{"formula": "IBrCl", "sg": "#14", "xc": "r2SCAN+rVV10", "volume [Å³ per atom]": 33}
{"formula": "rock-salt TaC", "sg": "Fm-3m", "experimental value": "volume = 11.04 Å³/atom (diffraction)", "xc": "r²SCAN", "volume [Å³ per atom]": 11}
{"formula": "antifluorite Mg2Sn", "sg": "Fm-3m", "case": "at 0.5 GPa", "experimental value": "Mg2Sn (antifluorite, Fm-3m) at ambient pressure: density = 3.57 g/cm³; Mg2Sn (cubic antifluorite, Fm-3m) at ambient pressure: a = 6.765 Å (300 K, powder X-ray diffraction)", "xc": "GGA-PBEsol", "lattice constant a [Å]": 6.717, "density [g/cm³]": 3.668, "mean distance to the nearest neighbour [Å]": 2.908, "shortest distance from Mg to its first shell of neighbours [Å]": 2.908, "longest distance from Mg to its first shell of neighbours [Å]": 2.908, "change in volume [%]": -1.106}
{"formula": "hole in corundum-structured Al2O3 under strains of 0% and −1%", "xc": "PBEsol+U", "self-trapping energy [eV]": 0.523, "hopping barrier [eV]": 0.486, "optical depth [eV]": 2.49}
{"formula": "Sr3BAsO3", "sg": "#194", "xc": "a learned potential, quasi-harmonic to first order, on a structure that the potential relaxed and DFT didn't", "mean linear thermal expansion at 300 K by a learned potential [10⁻⁶/K]": 11.7, "mean linear thermal expansion from 300 to 1000 K by a learned potential [10⁻⁶/K]": 12.5, "mean Grüneisen parameter at 300 K by a learned potential": 1.24, "thermal pressure coefficient at 300 K by a learned potential [MPa/K]": 2.08, "thermal expansion along a at 300 K by a learned potential [10⁻⁶/K]": 9.7, "thermal expansion along b at 300 K by a learned potential [10⁻⁶/K]": 9.7}
{"formula": "Mg2MoB5", "sg": "#38", "case": "treated as non-magnetic", "xc": "r²SCAN", "bulk modulus [GPa]": 157}
{"formula": "FeScAs2O8", "sg": "P2/m", "xc": "r2SCAN+U", "largest atomic moment [μB]": 3.98, "magnetisation [T]": 0.00, "lead of parallel spins over the best other order [meV per magnetic atom]": -9.1}
{"formula": "AgXeF4", "sg": "#53", "xc": "r²SCAN", "magnetic moment [μB per atom]": 0.0}
{"formula": "LiPb2Sn", "sg": "Fm-3m", "xc": "PET-OMat-S (machine-learned potential)", "lowest optical phonon at the zone centre (negative if imaginary) [cm⁻¹]": 56.44}
{"formula": "Ti2AlN", "sg": "#194", "case": "at a pressure of 15 GPa", "xc": "GGA-PBEsol", "density of states within about 0.2 eV of the Fermi level [states/eV per atom]": 0.426}
{"formula": "Mn5Si3-type Y5Si3", "experimental value": "density = 4.5 g/cm³ (D8_8)", "xc": "r²SCAN", "density [g/cm³]": 4.43, "energy above competing phases [meV/atom]": -54, "cohesive energy [eV/atom]": 5.11, "states at Fermi level [per eV per atom]": 0.51}
{"formula": "Hf6OsTe2", "sg": "#189", "xc": "r²SCAN", "magnetic moment [μB per atom]": 0.0}
{"formula": "Ag3TaSe4", "sg": "#121", "xc": "GGA-PBE", "density [g/cm³]": 6.20, "cohesive energy [eV/atom]": 3.60}
{"formula": "CaCr2O4", "sg": "#11", "case": "double counting: following, kelvin: 600", "xc": "PBEsol+DMFT at 600 K", "magnetic ions' share of the states at the poorer edge of the gap by DMFT, taken as 0 if there is no gap or a wide band sets it [%]": 80, "mean lasting moment of the Cr atoms by DMFT [μB]": 2.9}
{"formula": "Al2PAs", "sg": "P3m1", "case": "-2.4% biaxial strain in the (11-20) plane", "xc": "GFN1-xTB (tight binding)", "energy relative to the unstrained cell [meV/atom]": 9.677, "mean in-plane stress, positive in tension [GPa]": -2.934}
{"formula": "HfZrCN", "sg": "#160", "xc": "GGA-PBEsol", "density of states within about 0.4 eV of the Fermi level [states/eV per atom]": 0.244}
{"formula": "La3MgAlSe7", "sg": "#173", "xc": "r²SCAN", "density [g/cm³]": 5.37, "energy above competing phases [meV/atom]": -18, "cohesive energy [eV/atom]": 4.86}
{"formula": "LiScCl3", "sg": "#70", "xc": "r²SCAN", "largest atomic moment [μB]": 0.61, "magnetisation [T]": 0.00, "size of the spin polarisation at Fermi level [%]": 0.0, "lead of parallel spins over the best other order [meV per magnetic atom]": -4.3}
{"formula": "Ba2InO3Cl", "sg": "P4/nmm", "xc": "r2SCAN with independent particles and G0W0's gap, at 285 nm", "birefringence at 285 nm, if that lies below the direct gap": 0.013, "refractive index at 285 nm, if that lies below the direct gap": 2.11}
{"formula": "Zn2SeTe", "sg": "#160", "case": "(0001) plane strained biaxially by +1.5%, remaining dimensions unchanged", "xc": "LDA", "remark": "without LO-TO splitting", "highest zone-center phonon [cm⁻¹]": 222}
{"formula": "KAg2SI", "sg": "Fmm2", "xc": "r2SCAN+rVV10", "density [g/cm³]": 5.07, "energy above competing phases [meV/atom]": 109, "cohesive energy [eV/atom]": 2.99}
{"formula": "beta-SiC", "case": "+1% isotropic strain within the (001) plane", "experimental value": "unstrained SiC (F-43m): volume = 10.35 Å³/atom (diffraction)", "xc": "GFN1-xTB (tight binding)", "volume [Å³ per atom]": 11}
{"formula": "SrMg2N2", "sg": "#164", "case": "uniaxial [11-20] strain of +0.8%", "xc": "GGA-PBEsol", "mean transverse strain [%]": -0.177}
{"formula": "BaWO4", "sg": "#121", "experimental value": "BaWO4 (tetragonal, I41/a): density = 6.4 g/cm³", "xc": "HSE", "calculated least direct gap [eV]": 6.40, "density [g/cm³]": 5.61, "energy above competing phases [meV/atom]": 65}